First-principles data

Formula & Symmetry & Case & Functional & Remark & ω$_{max}$(Γ) [1/cm] & observed \\
\hline
10H-SiC & P3m1 & +1% biaxial strain in the (10-10) plane & DFT (PBEsol) & without LO-TO splitting & 921 & unstrained SiC (3-layer polytype, F-43m): highest zone-centre phonon = 795 cm⁻¹ (Raman) \\
CaRu$_2$S$_4$O$_2$ & C2 & - & MACE-MPA-0 (machine-learned potential) & without LO-TO splitting & 469 & - \\
NaLuO$_2$ & P6$_3$/mmc & +2% uniaxial strain along [1-100] & r2SCAN meta-GGA & without LO-TO splitting & 513 & - \\
TaVN & P$\bar{3}$m1 & - & PET-MAD-S 1.6 (machine-learned potential) & without LO-TO splitting & 589 & - \\
Ba$_2$PbF$_6$ & Immm & +0.8% biaxial strain in the (010) plane & r2SCAN meta-GGA & without LO-TO splitting & 309 & - \\
dolomite-type SrSn(BO$_3$)$_2$ & R$\bar{3}$ & - & r2SCAN meta-GGA & without LO-TO splitting & 1241 & - \\
SrAs & P$\bar{6}$m2 & - & r2SCAN+rVV10 & without LO-TO splitting & 178 & - \\
SrTiSiO$_5$ & C2/c & - & r2SCAN meta-GGA & without LO-TO splitting & 966 & - \\